Experimental results

[experimental] CoGa2O4 (spinel, Fd-3m, Z = 8, quenched from 1273 K, X-ray diffraction): conventional cell volume = 576.2 Å³, or 10.29 Å³ per atom
[experimental] HC4NCl2O2 (P21/c, Z = 4, 298 K, diffraction): conventional cell volume = 596.9 Å³, or 14.92 Å³ per atom
[experimental] Mg2SiO4 (Imma, 56 atoms per cell, diffraction): conventional cell volume = 538.1 Å³, or 9.61 Å³ per atom
[experimental] CaCd2As2 (CaAl2Si2 type, P-3m1, 5 atoms per cell, X-ray diffraction): conventional cell volume = 120 Å³, or 23.99 Å³ per atom
[experimental] CaP2O6 (Cc, 72 atoms per cell, 296 K, diffraction): conventional cell volume = 941.1 Å³, or 13.07 Å³ per atom
[experimental] BaTaS3 (2H-BaNiO3 type, P63/mmc, Z = 2): conventional cell volume = 233.1 Å³, or 23.31 Å³ per atom
[experimental] BaMnSbF (P4/nmm, Z = 2, powder X-ray diffraction): conventional cell volume = 197.2 Å³, or 24.65 Å³ per atom
[experimental] CeRhIn5 (P4/mmm, Z = 1, x-ray diffraction): conventional cell volume = 163.2 Å³, or 23.32 Å³ per atom